Computed values

| Compound | Space group | System | Functional | Remark | Result | observed |
|---|---|---|---|---|---|---|
| rock-salt ZrC | - | +0.75% (001) biaxial strain | DFT-PBEsol | - | electron-phonon resistivity at 300 K 17.1 uOhm cm | unstrained ZrC (fcc, Fm-3m): resistivity 63 μΩ cm (pyrolytic deposit) |
| Zn2MnMg | Fm-3m | - | DFT-r2SCAN | - | ρ 5.67 g/cm^3; cohesive energy 2.06 eV atom⁻¹; N(EF) 0.336 per eV per atom | - |
| Ni4Bi3S3 | P2_1/m | - | r²SCAN+rVV10 | - | magnetization M 0.00 μ_B/atom | - |
| AgCoP2Se6 | P-31c | - | r²SCAN+rVV10 | - | ρ 5.15 g/cm^3; energy relative to the most stable decomposition products 31 meV per atom; cohesive energy 3.33 eV atom⁻¹ | - |
| LiBr3·2H2O | P1 | - | r²SCAN+rVV10 | - | calculated bandgap 2.23 eV | - |
| chalcopyrite AlAgSe2 | - | - | r²SCAN, with polar phonons by Feynman's polaron | - | electron large-polaron effective mass 0.176 m₀ | - |
| hexagonal close-packed Y | - | 3 GPa | DFT-PBEsol | - | DOS within ~0.2 eV of EF 1.881 states/eV per atom; average band velocity magnitude at EF 2.685 10⁵ m/s; ħω_p (directional average) 4.475 eV; unscreened plasma energy in the basal plane 3.794 eV; c-axis unscreened plasma energy 5.593 eV; ρ × λ (directional average) 8.865 10⁻¹⁶ Ω m² | - |
| CaNa4P6O18 | C2/c | - | DFT-r2SCAN | - | ρ 2.74 g/cm^3; energy relative to the most stable decomposition products 6 meV per atom; cohesive energy 5.19 eV atom⁻¹ | - |
| Sm2O2Te | I4/mmm | - | DFT-r2SCAN | 4f moments left out | magnetization M 0.00 μ_B/atom | - |
| zinc-blende ZnSe | - | +1% (001) biaxial strain | MACE-MPA-0 (machine-learned potential) | - | atomic volume 23.9 A^3/atom | unstrained ZnSe (F-43m): volume 22.55 Å³/atom (diffraction) |
| wurtzite ZnS | - | +0.75% (0001) biaxial strain | DFT-PBEsol | - | cell length a 3.807 angstrom; unit-cell parameter c 6.172 angstrom; ρ 4.178 g/cm^3; average distance from each atom to its closest neighbor 2.324 angstrom; shortest Zn–neighbor distance in the first coordination shell 2.324 angstrom; maximum distance from Zn to its first-shell neighbors 2.326 angstrom | unstrained ZnS (wurtzite 2H, P63mc): a = 3.82, c = 6.26 Å (synthetic), density 4.09 g/cm³ (X-ray density) |
| Fe2TlNaO6 | P2_1 | - | r²SCAN+U | - | ρ 6.82 g/cm^3 | - |
| CsTi2(PO3F)2(PO4)F2 | P2/c | - | DFT-r2SCAN | - | calculated bandgap 3.36 eV | - |
| Ba2N | P-3m1 | - | r²SCAN+rVV10 | - | ρ 4.62 g/cm^3; cohesive energy 3.72 eV atom⁻¹; N(EF) 0.60 per eV per atom | - |
| I2O5 | Pc | - | r²SCAN+D4 | - | magnetization M 0.00 μ_B/atom | - |
| FeVSb | P-3m1 | - | DFT-PBE | - | magnetization M 0.07 μ_B/atom | - |